Computed values

Within DFT-PBEsol, TaIrSi (F-43m) (-4.5% [111] uniaxial strain) is found to have a lowest optical phonon at the zone centre (negative if imaginary) of 201.8 cm⁻¹.
A neutral H interstitial in Mg15Sc (P-6m2) (48-atom cell, Sc-rich) was studied in DFT (LDA) (remark: doubtful: it includes the strain energy of another functional's geometry), where its formation energy equals -0.52 eV.
Within DFT-r2SCAN, MgPt2Al (Fm-3m) is found to have a plasma frequency of 7.98 eV, a rms Fermi velocity of 9.94 ×10⁵ m/s and a resistivity times mean free path of 7.88 ×10⁻¹⁶ Ω m².
Within DFT-r2SCAN, γ-BiB3O6 is found to have a highest mode slope of 5.9 cm-1/GPa, a highest mode Gruneisen parameter of 0.72, a least Gruneisen parameter of modes from 50 cm-1 of -1.8 and a bulk modulus of 143 GPa. Measurements on BiB3O6 (C2) find a bulk modulus of 38 GPa (high-pressure powder XRD).
Interstitial Bi in Bi2Pt2O7 (Fd-3m) was studied in r²SCAN with HSE06 band edges (remark: further charges may be stable), where its unpaired electrons (charge +3) equals 0.00, its unpaired electrons (charge +2) equals 1 and its unpaired electrons (charge +1) equals 2.
Within DFT-r2SCAN, PrMgSn (Pnma) (remark: metallic, and in good metals electrons carry most of the heat) is found to have a bulk over shear modulus of 1.58, a longitudinal sound speed of 4.28 km/s, a transverse sound speed of 2.51 km/s, a mean sound speed of 2.78 km/s, a Debye temperature of 274 K and a minimum lattice thermal conductivity of 0.57 W/(m K).
Within DFT-r2SCAN, LaRu2SiP (I4mm) is found to have a resistivity times mean free path along worst axis of 23.0 ×10⁻¹⁶ Ω m².
Rb3Ag2SrF9 (C2/m) was studied in DFT-r2SCAN, where its formation energy equals -2.56 eV per atom.
Within r²SCAN+rVV10, TlDyS2 (R-3m) is found to have a mean Bader charge (Tl) of 0.62 e, a mean Bader charge (Dy) of 1.95 e and a mean Bader charge (S) of -1.28 e.
TaWCo6 (Pmm2) (+1% biaxial strain in the (001) plane) was studied in PBEsol+DMFT, where its largest lasting moment of a d shell in the paramagnet equals 0.380 μB, its largest instantaneous moment of a d shell equals 1.476 μB and its mass enhancement of the quasiparticles equals 1.564.
Cs2TcF6 (P-3m1) was studied in DFT-HSE06, where its theoretical band gap equals 4.49 eV.
CsNaTlAs (Imm2) was studied in r²SCAN+rVV10, where its hole mass (along c) equals 0.21 m_e, its hole mass (along a) equals 1.3 m_e and its hole mass (along b) equals 1.9 m_e.
Li2B2Se5 (C2/c) was studied in DFT-HSE06, where its theoretical least direct gap equals 2.71 eV and its theoretical band gap with spin-orbit coupling equals 2.48 eV.
hexagonal GeSb2Te4 was studied in r²SCAN+rVV10 and r²SCAN, where its hole Frohlich coupling equals 0.221, its hole polaron binding equals 2.9 meV, its hole polaron mass equals 0.069 m_e and its mean longitudinal polar phonon equals 14 meV.
Within DFT-r2SCAN, ScZnAl2 (Ama2) is found to have a mean Bader basin volume (Sc) of 11.6 Å³, a mean Bader basin volume (Zn) of 18.9 Å³ and a mean Bader basin volume (Al) of 18.3 Å³.
Within DFT-r2SCAN, Mg6Pd5Sb (Immm) is found to have a states at Fermi level with spin-orbit coupling of 0.29 per eV per atom.
Within a learned potential, on a structure that the potential relaxed and DFT didn't, MgZr2TaCN3 (P4/mmm) is found to have a volume by a learned potential, on a structure that it relaxed and DFT didn't of 11.29 Å³ per atom, a formation energy by a learned potential, on a structure that it relaxed and DFT didn't of -1.394 eV per atom and an energy above rivals by a learned potential, on a structure that it relaxed and DFT didn't of 59 meV per atom.
(O2)Zn2F5 (Cmmm) was studied in DFT-r2SCAN, where its site moments (Zn) equals -0.05 μB and its site moments (O) equals 0.36 μB.
Within vdW-DF-cx, SmScO3 (Pnma) is found to have an elastic constant C33 of 287 GPa, an elastic constant C44 of 85.5 GPa and an elastic constant C66 of 106 GPa.
HfV2O6 (C2/m) was studied in DFT-HSE06, where its theoretical band gap equals 2.96 eV.
Within DFT-r2SCAN, BaFePu2N4 (Cmcm) is found to have a states at the Fermi level per eV per atom of its element (Ba 5d) of 0.12, a states at the Fermi level per eV per atom of its element (Fe 3d) of 0.75, a states at the Fermi level per eV per atom of its element (Pu 6d) of 0.18, a states at the Fermi level per eV per atom of its element (Pu 5f) of 1.28 and a states at the Fermi level per eV per atom of its element (N 2p) of 0.041.
Within DFT-r2SCAN, Hf2ZrGa3 (Cmmm) (+1.5% biaxial strain parallel to (001)) is found to have a lattice constant a of 4.310 Å, a lattice constant b of 12.96 Å, a lattice constant c of 3.983 Å, a density of 9.812 g/cm³, a mean distance to the nearest neighbour of 2.921 Å and a shortest distance from Zr to its first shell of neighbours of 2.934 Å.
V2O5 (Pnma) was studied in r²SCAN+rVV10, where its vibrational free energy (50 K) equals 79 meV/atom, its vibrational free energy (100 K) equals 78 meV/atom, its vibrational free energy (200 K) equals 69 meV/atom, its vibrational free energy (298 K) equals 54 meV/atom, its vibrational free energy (600 K) equals -27 meV/atom and its vibrational free energy (1000 K) equals -187 meV/atom.
MoFeAs (Pnma) was studied in DFT-r2SCAN (remark: With all its spins parallel, the crystal lies 55 meV per spin above this order in r2SCAN, which is far less than in the model. So its spins don't follow the model, and none of these values can be relied on), where its mean spins with what they induce (Fe) equals 1.78 μB.
Li_i in LiTiF5 (C2/c) was studied in r²SCAN with HSE06 band edges (remark: further charges may be stable; Its formation energy is below zero at every Fermi level, so either the crystal takes up this defect in bulk, or a competing phase that would limit it isn't listed), where its emission width at 300 K (hole capture at charge 0) equals 0.82 eV.
Within DFT-r2SCAN, Ca2Rh4SnSb3 (P-4m2) is found to have a formation energy of -0.74 eV per atom.
A (100) slab of monoclinic La2SiO5 (O termination above La, from the bulk band edges) was studied in DFT-HSE06, where its surface ionization energy equals 5.97 eV.
BaAl2S4 (Cccm) was studied in DFT-PBEsol (remark: without LO-TO splitting), where its highest zone-center phonon frequency equals 509 cm⁻¹.
Within r²SCAN + SOC, Cu3NiS4 (I-42m) is found to have an orbital moments (spins along c, Ni) of 0.067 μB and an orbital moments (spins along [110], Ni) of 0.068 μB.
Rb2SrIn (P4/mmm) (on the lattice of Ba2SrIn) was studied in mBEEF (remark: doubtful), where its density of states within about 0.2 eV of the Fermi level equals 1.044 states/eV per atom and its mean Fermi velocity equals 2.589 10⁵ m/s.
HfSnPtSe6 (R3) (at 1.5 GPa) was studied in HSE06+D3(BJ), where its theoretical smallest direct gap equals 1.635 eV.
Within PET-OMat-S (machine-learned potential), Mo2CuRuNi2Ga2 (C222) is found to have a lowest optical phonon at the zone centre (negative if imaginary) of 71.75 cm⁻¹.